Simulation summary

Experimentally, Sb2SeS2 (alloy, Pnma) has a band gap of 1.42 eV (film, optical transmission). At the HSEsol level, Sb2SeS2 (#62) shows a theoretical bandgap of 1.6 eV.

According to PBEsol, NaYSe2 (#166) has a theoretical bandgap of 1.7 eV.